DFT results

r²SCAN+rVV10 gives Ag2AlMgSe4 (I-4) a minimum Al–Se interatomic distance of 2.39 Å, a minimum Mg–Se interatomic distance of 2.56 Å and a minimum Ag–Se interatomic distance of 2.60 Å.
r²SCAN+rVV10 predicts that BiEuNa3P2Sr2 (Amm2) has a zz component of the Sr electric-field-gradient tensor in its principal axis system of 6.27 ×10²¹ V/m², a strontium electric field gradient (EFG) asymmetry parameter of 0.10, a magnitude of C_Q(Sr) of 46.2 MHz, a highest Sr NQR frequency of 7.70 MHz, a zz component of the Eu electric-field-gradient tensor in its principal axis system of 14.0 ×10²¹ V/m² and a europium electric field gradient (EFG) asymmetry parameter of 0.09.
r²SCAN+rVV10 gives trigonal MgBr2(0001) with a cubic PrB6(111) overlayer a shortest film–substrate distance of 3.27 Å and an interfacial dipole energy of 0.376 eV.
DFT (r2SCAN) predicts that AuHf (P4/nmm) has a Hf 5d projected DOS at the Fermi level (states/eV per Hf atom) of 0.57 and an Au 5d projected DOS at the Fermi level (states/eV per Au atom) of 0.043.
HSE06+D3 predicts that Hg2IP (Pmma) has a heat of formation of -0.16 eV per atom.
r²SCAN+rVV10 with HSE06 band edges gives the As_{Te} defect in Ga2Te5 (Cmc21) (Wyckoff 4a (0, 0.24, 0.27), at the chemical potential limit that most favors the defect) a formation energy with the Fermi level at midgap of 0.36 eV.
DFT (r2SCAN) predicts that Co2Ir (Immm) has a product of resistivity and electron mean free path along the least favourable axis of 7.81 ×10⁻¹⁶ Ω m² and a charge-current spin polarization P_j of 12 %.
DFT (r2SCAN) gives the (100) surface of Mg3Sn2O7 (Cmc21) a surface energy σ of 1.33 J/m².
DFT (r2SCAN) gives NiP3Si2 (Imm2) a Drude plasma frequency in the a direction of 3.7 eV, a plasma frequency along the b axis of 2.0 eV and a plasma frequency ω_p along c of 1.9 eV.
DFT (r2SCAN) gives AuPd9Ti2 (P4/mmm) a zz component of the Ti electric-field-gradient tensor in its principal axis system of -0.10 ×10²¹ V/m², a titanium electric field gradient (EFG) asymmetry parameter of 0.00, a magnitude of C_Q(Ti) of 0.569 MHz and a highest Ti NQR frequency of 0.122 MHz.
r²SCAN with independent particles and HSE06's gap, where absorption reaches 1 per μm predicts that Ba3Dy2P4S16 (Pbcn) (r²SCAN-relaxed geometry) (remark: 4f levels left out) has a computed optical bandgap (E_g^opt) of 3.58 eV.
PET-OMat-S (machine-learned potential) gives AgCdInS3 (Cm) a V/N of 25.6 A^3/atom.
r²SCAN+SOC predicts that Ag2GeHgS4 (I-42m) (remark: The undoped crystal's own electrons and holes change the coefficient by 10 μV/K or more up to 10¹⁸ per cm³ at 600 K and up to 10¹⁹ at 900 K, and the second set's often at heavier doping and lower temperature too. Those values, of which some even have their sign reversed, hang on the gap, and on giving electrons and holes the same relaxation time. r2SCAN usually makes a gap too narrow. HSE06 gives these bands a gap of 1.22 eV) has an intrinsic S_aa(300 K) of -703 μV/K, an intrinsic S_aa(600 K) of -326 μV/K, an intrinsic S_aa(900 K) of -214 μV/K, a c-axis Seebeck coefficient α_c (undoped, T = 300 K) of -626 μV/K, a c-axis Seebeck coefficient α_c (undoped, T = 600 K) of -330 μV/K and a c-axis Seebeck coefficient α_c (undoped, T = 900 K) of -220 μV/K.
r²SCAN+D3(BJ) predicts that AsCl4La4P (C2/m) has a heat of formation of -2.33 eV per atom.
DFT (r2SCAN) predicts that Cu2LaMgSi2 (P-3m1) has an imaginary dielectric function ε_2 (interband only) at 3 eV of 14 and an imaginary dielectric function ε_2 (interband only) at 5 eV of 9.0.
PBE+D3 gives D03 Fe3Ga (Fm-3m) a Fe spin moment of 2.40 Bohr magnetons. In experiments on it, the ordered moment is 2.5 μB (for Fe).
r²SCAN+U predicts that Fe3Mn2O24P6Ti (P1) has a mean Mn Bader volume of 10.4 Å³, a mean Fe Bader volume of 7.6 Å³, a mean Ti Bader volume of 6.7 Å³, a mean P Bader volume of 2.8 Å³ and a mean O Bader volume of 15.2 Å³.
r²SCAN+SOC gives valence-band holes in AlGaSe4Zn (I-4) an absolute Seebeck coefficient S(T = 600 K) at doping level N = 1e+18 cm⁻³ of 684 μV/K, an absolute Seebeck coefficient S(T = 600 K) at doping level N = 1e+19 cm⁻³ of 487 μV/K, an absolute Seebeck coefficient S(T = 600 K) at doping level N = 1e+20 cm⁻³ of 296 μV/K and an absolute Seebeck coefficient S(T = 600 K) at doping level N = 1e+21 cm⁻³ of 136 μV/K.
hybrid DFT (HSE06) predicts that Be2N2OSi (Pmc21) has a computed band-gap energy of 6.73 eV.
DFT (r2SCAN) gives N2Pt (Pa-3) a zz component of the N electric-field-gradient tensor in its principal axis system of 5.69 ×10²¹ V/m², a nitrogen electric field gradient (EFG) asymmetry parameter of 0.00, a magnitude of C_Q(N) of 2.81 MHz and a highest N NQR frequency of 2.11 MHz.
vdW-DF-cx gives Ta2GaC (R3m) (remark: doubtful: it includes the strain energy of another functional's geometry) a heat of formation of -0.59 eV per atom.
DFT (r2SCAN) gives Bi3O16V4Y (C222) (remark: signs depend on the cell's orientation) an electro-optic coefficient r41 of -2.03 pm/V, an electro-optic coefficient r63 of -0.36 pm/V and an electro-optic coefficient r52 of -0.15 pm/V.
DFT (PBEsol) predicts that Mg2Ag4Si2SeS7 (Pm) has a ρ of 4.077 g/cc, an average nearest-neighbor distance ⟨d_NN⟩ of 2.271 Å, a lattice constant a of 6.527 Å, a unit-cell parameter b of 7.583 Å, a cell length c of 6.910 Å and a conventional unit cell angle β of 90.13 °.
DFT (r2SCAN) predicts that Ga2Pd3PtSc2(01-12) surface (P3m1) has a surface energy σ of 1.41 J/m².
r²SCAN+rVV10 predicts that MnIn2Se3S (P1) has a mean Mn Bader volume of 15.1 Å³, a mean In Bader volume of 20.3 Å³, a mean Se Bader volume of 33.9 Å³ and a mean S Bader volume of 30.8 Å³.
r²SCAN with HSE06 band edges predicts that the H_{i} defect in CaIn2P2 (P63/mmc) (optimal growth conditions for forming the defect) (remark: further charges may be stable) has an E_form at the VBM (q = +1) of 1.41 eV and an E_form at the VBM (q = -1) of 2.33 eV.
r²SCAN+U gives Co3Cr4(PO4)6 (P-1) an average Bader charge of Co of 1.48 e, an average Bader charge of Cr of 1.99 e, an average Bader charge of P of 3.89 e and an average Bader charge of O of -1.49 e.
r²SCAN with HSE06 band edges gives Ge on P's site in ZnP4 (P41212) (site 8b at 0.07 0.68 0.8, in the growth that favours it most) a formation energy with the Fermi level at midgap of 0.51 eV.
DFT (r2SCAN) predicts that Ga3Ge2O14SbSr3 (P321) (300 K) has a phononic part of the thermal conductivity of 1.8 W/(m K), a lattice thermal conductivity κ_pure of isotopically pure material of 1.8 W/(m K), a lattice thermal conductivity κ_L for 100 nm grains of 1.6 W/(m K), a lattice heat diffusivity of 0.79 mm²/s, a volumetric heat capacity at constant volume of 2.31 MJ/(m³ K) and a heat-capacity-weighted mean anharmonic linewidth relative to frequency (%) of 2.8.
DFT (r2SCAN) predicts that CrNb2W (P4/mmm) has a ⟨ε_2^inter⟩ (800–2500 nm) of 39.
r²SCAN+DMFT at 600 K predicts that Ba5O18Tc6 (P-6m2) (double counting: following, bands: r2scan, kelvin: 600) has a magnetic-ion share of the DMFT DOS at the gap edge where that share is smaller (0 if gapless or if a wide band sets the gap) of 0.00 %.
r²SCAN+rVV10 predicts that C4CoSc3 (Immm) has a maximum local magnetic moment of 0.55 Bohr magnetons, a μ_0M of 0.00 T, a spin polarization ratio at the Fermi energy (absolute value) of 0.00 % and an E(lowest non-FM order) − E(FM) of -5 meV per magnetic atom.